Simulation summary

compound, space group, system, theory, remark, result, experiment
Ag2InGa, P4/mmm, on the lattice of Ag2InSn, PBE+SOC, -, electronic density of states near the Fermi level (within about 0.2 eV) 0.364 states/eV per atom; Fermi velocity averaged over the Fermi surface 11.05 10⁵ m/s, -
Pt, "I4/mmm, #139", "neutral single vacancy (VPt), under -1% of biaxial strain in the (001) plane, 27-atom cell, from the pure elements", DFT-PBE, doubtful, formation enthalpy 0.64 eV, Pt (Fm-3m): vacancy formation energy = 1.35 eV (by positron annihilation)
Fe2O3, "C2, #5", -, r2SCAN+U, -, net magnetization 0.00 μ_B/atom, Fe2O3 (maghemite (γ)): saturation moment per atom = 0.5 μB
CsBePO4, "Pnma, #62", -, hybrid DFT (HSE06), -, theoretical electronic band gap 7.29 eV, -
CaMn(CO3)2, "R-3, #148", -, constrained RPA (on PBEsol's bands without spin), -, on-site Coulomb repulsion U in the frontier d bands from constrained RPA 5.0 eV; Hund's exchange J_H of the frontier d bands from constrained RPA 0.52 eV; U/W for the frontier d manifold in the constrained random-phase approximation 3.96; ratio of the intersite electron-transfer energy cost to the hopping-induced orbital broadening 16.82, -
FeCoAs, "P-62m, #189", -, DFT-PBE, -, E_f -0.13 eV atom⁻¹, -
RbTlI2, P4/mmm, -, r2SCAN+rVV10, -, mass density 5.78 g/cm^3; energy above the convex hull of competing phases 11 meV atom⁻¹; energy of cohesion 2.71 eV atom⁻¹, -
Tl4TeO5, P1, -, r2SCAN+rVV10, -, V/N 18.2 A^3/atom, -
Ba2ZnH6, "Fm-3m, #225", -, DFT (LDA), -, E_f -0.54 eV atom⁻¹, -
Hf2ZrTi2N5(010) surface, "Imm2, #44", 6.6 Å film, DFT (LDA), -, electronic density of states near the Fermi level (within about 0.2 eV) 0.368 states/eV per atom, -
ZrTiAs(111) surface, "P4/nmm, #129", -, DFT-PBE, -, vacuum work function 3.82 eV, -
hexagonal InGaO3, P63/mmc, -0.8% uniaxial strain along [0001], HSE06@PBE, -, theoretical electronic band gap 3.15 eV, "unstrained InGaO3 (β-Ga2O3 type, C2/m): band gap = 3.3 eV (approximate)"